DFT (r2SCAN) run on Ti2Mn2Rh2GaAl (P-4m2, no. 115) finished: Neel temperature = 435 K, mean field temperature = 567 K, Curie Weiss temperature = -698 K, magnon bandwidth = 100 meV, fastest magnon speed = 41 km/s
DFT (r2SCAN) run on Ba2CuWO6 (I4/mmm, no. 139) finished: Neel temperature = 48 K, mean field temperature = 101 K, Curie Weiss temperature = -97 K, magnon bandwidth = 57 meV, fastest magnon speed = 47 km/s; vs expt.: Ba2CuWO6 (I4/m): Néel temperature 28 K (by muon spin rotation, on a powder)
DFT (r2SCAN) run on LiSr3IrO6 (C2/c) finished: Neel temperature = 28 K, mean field temperature = 41 K, Curie Weiss temperature = 1.0 K, magnon bandwidth = 15 meV, fastest magnon speed = 5.9 km/s, slowest magnon speed = 2.7 km/s
DFT (r2SCAN) run on GdCuOSe (P4/nmm, no. 129) finished: Neel temperature = 2.0 K, mean field temperature = 9.7 K, Curie Weiss temperature = -25 K, magnon bandwidth = 0.71 meV, fastest magnon speed = 0.11 km/s, slowest magnon speed = 0.09 km/s
r2SCAN+U run on CuNiP2O7 (C2, no. 5) finished: Neel temperature = 30 K, mean field temperature = 39 K, Curie Weiss temperature = -29 K, magnon bandwidth = 20 meV, fastest magnon speed = 5.6 km/s, slowest magnon speed = 2.8 km/s
DFT (r2SCAN) run on TiFeGa5 (P4/mmm, no. 123) finished: Neel temperature = 579 K, mean field temperature = 787 K, Curie Weiss temperature = -489 K, magnon bandwidth = 315 meV, fastest magnon speed = 130 km/s, slowest magnon speed = 100 km/s
DFT (r2SCAN) run on Ti3Si (Cmcm, no. 63) finished: Neel temperature = 146 K, mean field temperature = 185 K, Curie Weiss temperature = -99 K, magnon bandwidth = 188 meV, fastest magnon speed = 68 km/s, slowest magnon speed = 44 km/s
r2SCAN+U run on FrNi(SeO4)2 (P-1) finished: Neel temperature = 2.4 K, mean field temperature = 5.2 K, Curie Weiss temperature = -0.68 K, magnon bandwidth = 3.6 meV, fastest magnon speed = 1.4 km/s
r2SCAN+U run on Na3NiO3 (P-1, no. 2) finished: Neel temperature = 13 K, mean field temperature = 68 K, Curie Weiss temperature = 49 K
DFT (r2SCAN) run on Zn3MnS4 (P-43m, no. 215) finished: Neel temperature = 11 K, mean field temperature = 21 K, Curie Weiss temperature = -63 K, magnon bandwidth = 3.9 meV, fastest magnon speed = 3.1 km/s, slowest magnon speed = 1.0 km/s
r2SCAN+U+rVV10 run on CsMgMnBr5 (C2/c) finished: Neel temperature = 2.3 K, mean field temperature = 3.1 K, Curie Weiss temperature = -3.1 K, magnon bandwidth = 0.32 meV, fastest magnon speed = 0.25 km/s, slowest magnon speed = 0.13 km/s
DFT (r2SCAN) run on Zr3Fe2Pd (P4/mmm) finished: Neel temperature = 615 K, mean field temperature = 867 K, Curie Weiss temperature = 842 K